Formula, Symmetry, System, experimental value, Theory, Remark, Theoretical energy band gap [eV]
Ba₂SiS, "Cmcm, no. 63", -, -, HSE06, -, 0.00
InTi₂N₂, "P4/nmm, no. 129", -, -, r2SCAN, -, 0.00
karelianite (V₂O₃), -, "(101̄1) surface, d_slab = 7.9 Å", "bulk V2O3 (monoclinic, antiferromagnetic insulator, C2/c): band gap = 0.75 eV (single crystal, optical conductivity)", r2SCAN, doubtful, 0.00
GdRuRhGe₂, "I4̄m2, no. 119", -, -, HSE06, -, 0.00
Sr2CuTaO6, Fm-3m, -, -, r2SCAN, -, 1.28
Np₂O₂Cl₄F, "Cmmm, no. 65", -, -, HSE06, -, 0.00
Sr₂N, "R3̄m, no. 166", -, -, r2SCAN+rVV10, -, 0.00
Ag₂TiTe₃, "P2₁/m, no. 11", -, -, r2SCAN+rVV10, -, 0.17